First-principles data

KAsSe2 [Cc] was studied in r2SCAN+rVV10, where its m_e* (DOS) equals 1.2 m_0, its 300 K effective density of conduction-band states N_C equals 3.5e+19 cm⁻³, its energy separation to the next conduction band equals 0.00 eV, its effective mass of holes equals 3.5 m_0, its valence-band density-of-states effective mass equals 5.8 m_0 and its effective density of states in the valence band at 300 K equals 3.5e+20 cm⁻³. orthorhombic BaSr3Si2 [No. 26] (at 600 K) was studied in DFT (r2SCAN), where its lattice thermal conductivity (k_L) equals 0.59 W m-1 K-1, its κ_L (isotopically pure) equals 0.59 W m-1 K-1, its lattice thermal conductivity at a grain size of 100 nm equals 0.53 W m-1 K-1, its lattice thermal diffusivity (D_lat) equals 0.50 mm²/s, its constant-volume volumetric heat capacity ρc_v equals 1.18 MJ/(m³ K) and its anharmonic phonon line width in % of frequency (heat-capacity-weighted average) equals 5.6. When TiPdGe (P-62m) is measured, the volume is 15.52 Å³/atom (293 K, diffraction). TiPdGe [Pnma] was studied in DFT (r2SCAN), where its mean atomic volume equals 15.5 Å3/atom. tetragonal Ti4TaC4 [No. 87] was studied in r2SCAN+rVV10, from the optical spectrum, where its Drude plasma frequency equals 3.74 eV. Within DFT (r2SCAN), monoclinic Cs3AgCa2F9 [No. 12] is found to have a Bader partial charge averaged over Cs sites of 0.91 e, a Bader partial charge averaged over Ag sites of 1.27 e, a Bader partial charge averaged over Ca sites of 1.67 e and a Bader partial charge averaged over F sites of -0.81 e. Within r2SCAN+rVV10, trigonal Sn3Sb2Se6 [No. 147] is found to have a calculated bandgap energy of 0.00 eV. cubic Mg3CdTe4 [No. 215] was studied in TASK, where its calculated difference between the minimum direct gap and the fundamental gap with the TASK functional equals 0.00 eV. Within hybrid DFT (HSE06), Pt2Mo-type MoNi2 (-3% biaxial strain in the (001) plane) is found to have a mean atomic volume of 11.5 Å3/atom. tetragonal MoWO6 [No. 99] was studied in DFT (PBEsol), where its formation energy equals -2.10 eV atom⁻¹. Within hybrid DFT (HSE06), cubic Y3ScAl4 [No. 229] is found to have a calculated bandgap energy of 0.00 eV. Within DFT (r2SCAN), the (101) surface of Ni2RhS4 [Imma] (ending in half a plane of Ni over Ni and 3 S) is found to have a mean tensile surface stress (τ_11 + τ_22)/2 of -0.4 N/m. Ba2NiLi [R3m] was studied in DFT (r2SCAN), where its lowest optical-branch frequency at the BZ center (negative for an imaginary mode) equals 40.28 1/cm. monoclinic K3Eu(PO4)2 [No. 11] was studied in DFT (r2SCAN), where its shear modulus G equals 31 GPa and its E-modulus equals 79 GPa. Fd-3m Si(100) on P63mc GaN(11-20) was studied in r2SCAN+rVV10, where its interface separation energy equals 2.26 J m-2, its shortest interatomic distance across the interface equals 1.79 Å and its interfacial dipole energy equals 0.83 eV. Within r2SCAN+rVV10 shifted to the HSE06 gap, triclinic C26H6F10N2 [No. 2] is found to have an index of refraction at 38° to the b-axis for a wavelength of 589 nm of 1.46, a principal refractive index at 589 nm (32° from a) of 1.97 and a refractive index at 589 nm at 16° to the c axis of 2.52. Within hybrid DFT (HSE06), a Ga_Hf-Si_Hf pair in HZO [No. 7] (an ordered alloy) (remark: some electrons of Ga_Hf–Si_Hf(-3) may be the host's own; some electrons of Ga_Hf(-3) may be the host's own; the host may rearrange around Ga_Hf(-3); some electrons of Si_Hf(-2) may be the host's own) is found to have a pairing energy for E_F at the CBM (energy released on pairing) of -0.36 eV.